Computed values

Q: What does DFT (r2SCAN) give for GdCo3Ga2 (P6/mmm)?
A: The G is 49 GPa.

Task: estimate the DFT (r2SCAN) result for ordered Mg0.5Zn0.5O (#156).
Answer: r2SCAN-BTE κ_l ∥ a at 300 K 51.33 W/m-K, lattice thermal cond. κ_latt ∥ b (T = 300 K, r2SCAN, Boltzmann eq.) 51.33 W/m-K, lattice thermal conductivity along [001] at 300 K obtained by solving the BTE with r2SCAN force constants 36.09 W/m-K, mean free path above which phonons carry half of the heat at 300 K (Boltzmann transport, r²SCAN) 85.0 nm, κ_L (avg., isotopically pure, 300 K, r2SCAN-BTE) 50.39 W/m-K and 4ph scattering rate Γ_4ph normalised by the total rate for heat-carrying modes at 300 K (BTE with r2SCAN force constants) 6.9 %

Q: What does r2SCAN+rVV10 give for amorphous Sb22S78 (remark: a learned potential made the glass; its conductivities tend to be high)?
A: The amorphous limit of thermal conductivity (Cahill–Pohl) at 300 K is 0.31 W/m-K, the glass-limit thermal conductivity from Cahill's formula for T ≫ Θ_D is 0.32 W/m-K, the v_L is 2.50 km/s and the transverse sound velocity is 1.33 km/s.

Task: estimate the DFT (r2SCAN) result for Ga1 Rh1 Ru1 Si1 (#216).
Answer: 450 nm reflectance 48 %, 550 nm reflectance 45 %, 633 nm reflectance 46 % and 650 nm reflectance 47 %

Q: What does PET-OMAD-S (machine-learned potential) give for Pt2CdCu (P4mm)?
A: The lowest optical phonon frequency at Γ (imaginary shown as negative) is 77.65 cm-1.

Q: What does r2SCAN+rVV10 give for Bi1 Na1 S3 Sn1 (#11)?
A: The m_h* (2° from c) is 0.55 m₀, the hole eff. mass (b direction) is 1.4 m₀ and the effective mass of holes at 2° to the bc-plane normal is 2.8 m₀.

Task: estimate the MS0 result for the As1 Nb1 O5(100) surface (#85) (16.5 Å thick).
Answer: surface electron affinity 5.05 eV

Q: What does hybrid DFT (HSE06) give for Ag on Hf's site in monoclinic HfO2 (P21/c)?
A: The E_ZPL (electron capture, initial charge -2) is 2.87 eV, the reorganization energy for electron capture by the q = -2 defect is 1.28 eV, the average vibrational quantum for electron capture by a centre of charge -2 is 64 meV, the classical activation energy for non-radiative electron capture by a centre of charge -2 is 0.50 eV, the emission peak energy for radiative electron capture in charge state -2 is 1.60 eV and the PL band width W(300 K) for electron capture by the -2 state is 0.73 eV.

Task: estimate the DFT (r2SCAN) result for B4 Hf1 V1 (#71).
Answer: N_5d(E_F) of Hf in states/(eV·Hf atom) 0.23, N_3d(E_F) of V in states/(eV·V atom) 1.06 and N_2p(E_F) of B in states/(eV·B atom) 0.065

Q: What does r2SCAN+U+rVV10 give for Fe2(C2O4)(HPO4)2·4H2O (#14)?
A: The mean Fe Bader volume is 7.7 Å^3, the mean H Bader volume is 1.6 Å^3, the mean C Bader volume is 4.3 Å^3, the mean P Bader volume is 2.8 Å^3 and the mean O Bader volume is 15.7 Å^3.

Task: estimate the r2SCAN+rVV10 shifted to the HSE06 gap result for Br8 K3 Na3 Sc1 (#166).
Answer: calculated absorption onset energy minus bandgap 0.10 eV, direct optical absorption onset E_onset at 10 μm⁻¹ 6.19 eV, absorption coefficient at 589 nm from direct transitions 0.14 per μm and ideal solar conversion efficiency of a 0.5 micron thick PV cell without phonon-assisted absorption 7.1 %

As measured, Al (Fm-3m) at ambient pressure has a volume of 16.41 Å³/atom (diffraction).
Q: What does DFT (r2SCAN) give for bcc Al (at 10 GPa)?
A: The atomic volume is 14.6 Å³ per atom.

Task: estimate the r2SCAN + SOC result for Au1 Ba2 N1 (#166) (remark: The undoped crystal's own electrons and holes change the coefficient by 10 μV/K or more up to 10¹⁸ per cm³ at 600 K and up to 10¹⁹ at 900 K, and the second set's often at heavier doping and lower temperature too. Those values, of which some even have their sign reversed, hang on the gap, and on giving electrons and holes the same relaxation time. r2SCAN usually makes a gap too narrow. HSE06 gives these bands a gap of 0.93 eV).
Answer: intrinsic electrical conductivity in the a direction divided by the relaxation time at 600 K 0.034 ×10¹⁸ per Ω m s, intrinsic electrical conductivity in the a direction divided by the relaxation time at 900 K 0.50 ×10¹⁸ per Ω m s, undoped conductivity σ along lattice vector c divided by scattering time τ at 600 K 0.029 ×10¹⁸ per Ω m s and undoped conductivity σ along lattice vector c divided by scattering time τ at 900 K 0.41 ×10¹⁸ per Ω m s

Task: estimate the DFT (r2SCAN) result for Eu2 F8 Ti1 (#12).
Answer: number of electrons in occupied 2p states per F atom 5.5 and centroid of the occupied F 2p PDOS (E_F = 0) -6.30 eV

Q: What does hybrid DFT (HSE06) give for Be on C's site next to interstitial C in C (Fd-3m) (remark: Be_C–C_i(+2) has rearranged away from the named sites)?
A: The total spin moment for q = +2 is 0 μ_B.

Task: estimate the PET-OMat-S (machine-learned potential) result for Br2 Cl1 Ti1 (#40) (remark: doubtful: it includes the strain energy of another functional's geometry).
Answer: formation energy per atom -1.54 eV per atom

Q: What does DFT (r2SCAN) give for CaFe2O4-type SrY2O4?
A: The main component V_zz of the EFG tensor at Sr is 2.09 ×10²¹ V/m², the asymmetry parameter η of the Sr EFG tensor is 0.84, the absolute value of eQV_zz/h at the strontium nucleus is 15.4 MHz and the frequency of the uppermost Sr NQR line is 2.41 MHz.

Task: estimate the DFT (r2SCAN) result for B2 Ti2 W1 (#127).
Answer: calculated band gap 0.00 eV

Q: What does r2SCAN+rVV10 with HSE06 band edges give for a Mo2C(010) [Pbcn] contact on CsCl(110) [Pm-3m] (remark: this method failed a lab check: a barrier's change between two metals on one substrate)?
A: The n-type barrier height is 1.70 eV and the p-type barrier height is 4.89 eV.

Q: What does r2SCAN with HSE06 band edges give for a Sr self-interstitial (Sr_i) in Ga2 O4 Sr1 (#14) (remark: further charges may be stable)?
A: The unpaired electron number in the q = +2 state is 0.00 and the unpaired electron number in the q = +1 state is 1.

Task: estimate the hybrid DFT (HSE06) result for Ag (#225) (+3% (111) biaxial strain, out-of-plane dimension fixed).
Answer: DOS within ~0.2 eV of E_F 0.242 states/eV per atom and average band velocity magnitude at E_F 16.00 10⁵ m/s

Q: What does r2SCAN+rVV10 give for a Bi2Se3(0001) [R-3m]/GeSb2Te4(0001) [R-3m] stack?
A: The W_sep is 0.33 J/m2 and the shortest interatomic distance across the interface is 3.73 Å.

Task: estimate the r2SCAN with HSE06's shift result for amorphous Al56Si26Zn18 oxide (remark: a learned potential made the glass).
Answer: calculated E_g (Tauc) 4.823 eV and refractive index n at λ = 633 nm 1.653

Q: What does r2SCAN+rVV10 give for Tm2Te5 (Cmcm)?
A: The energy width ΔE of the hyperbolic window is 1.80 eV and the mean interband ε″ (800–2500 nm) is 11.